Computed values

When Al7InAs8 in P-3m1 is calculated with DFT-HSE06, the calculated band gap is 0.0 eV. When rhombohedral Zn3Al2O6 in R3m, #160 is calculated with DFT-HSE06, the calculated band gap is 3.5 eV. When monoclinic C2H6ClCuN7 in P21/c, #14 is calculated with DFT-HSE06, the calculated band gap is 2.7 eV. We ran DFT-HSE06 on monoclinic Li2Pb3PaS6 in C2/m, #12 and found that its calculated band gap is 2.1 eV. We ran DFT-HSE06 on trigonal CsPbTmBr6 in P312, #149 (remark: 4f levels left out) and found that its calculated band gap is 4.9 eV. When orthorhombic In2Te in Cmcm, #63 (at 4 GPa) is calculated with DFT-HSE06, the calculated band gap is 0.0 eV. When BaYAg4 in F-43m is calculated with r²SCAN-L, the calculated band gap is 0.0 eV. When monoclinic RbLiBi2Mo4O16 in C2/c, #15 is calculated with DFT-HSE06, the calculated band gap is 4.0 eV. We ran DFT (LDA) on cubic ScB3N4 in P-43m, #215 and found that its calculated band gap is 2.8 eV. We ran DD-RSH-CAM on tetragonal ordered Mg0.5Zn0.5O in P4/nmm, #129 and found that its calculated band gap is 5.4 eV. Experiment gives Mg0.5Zn0.5O (alloy) a band gap of 4.5 eV (film, metastable solid solution). We ran DFT-HSE06 on PdPt7In4 in P-1 and found that its calculated band gap is 0.0 eV. When a random alloy of GaTe0.5Se0.5 in P63/mmc is calculated with DFT-HSE06, the calculated band gap is 1.4 eV. In experiments on GaTe0.5Se0.5 (alloy, monoclinic, C2/m), the band gap is 1.8 eV (nanostructure, photoluminescence). We ran DFT-HSE06 on monoclinic EuO(OH) in P21/m, #11 and found that its calculated band gap is 3.1 eV. We ran DFT-HSE06 on Hf4MnRh3 in P4/mmm (+2.4% uniaxial strain along [110]) and found that its calculated band gap is 0.0 eV. When triclinic Al5Ga3Ge4O20 in P1, #1 is calculated with OFR2, the calculated band gap is 3.3 eV. When tetragonal SrGaN in P4/nmm, #129 is calculated with DFT-r2SCAN, the calculated band gap is 0.0 eV. When Si (geometry optimized with r2SCAN) is calculated with r²SCAN0, the calculated band gap is 1.9 eV. In the lab, it shows a band gap of 1.17 eV (diamond). We ran DFT-r2SCAN on La2Rh3Ir in R-3m and found that its calculated band gap is 0.0 eV. When orthorhombic Mn3Fe2RuNi3Ga3 in Imm2, #44 is calculated with DFT-HSE06, the calculated band gap is 0.0 eV. We ran DD-r²SCANH with spin-orbit coupling on thio-LISICON Li4GeS4 (geometry optimized with r2SCAN) and found that its calculated band gap is 4.5 eV. As measured, it has a band gap of 4.13 eV (orthorhombic). When tetragonal AlHf2NbO8 in I-4m2, #119 (under biaxial strain of -1.6% in the (001) plane) is calculated with DD-RSH-CAM, the calculated band gap is 5.2 eV. When trigonal BaIrSiO6 in P312, #149 ([11-20] axis strained uniaxially by +1%) is calculated with DFT-HSE06 (remark: doubtful), the calculated band gap is 1.0 eV. When triclinic ZnGaAlTeSe3 in P1, #1 is calculated with r²SCAN+rVV10, the calculated band gap is 2.2 eV. We ran r²SCAN+rVV10 on monoclinic CdMg2Zn2S2Te3 in Cm, #8 and found that its calculated band gap is 1.7 eV.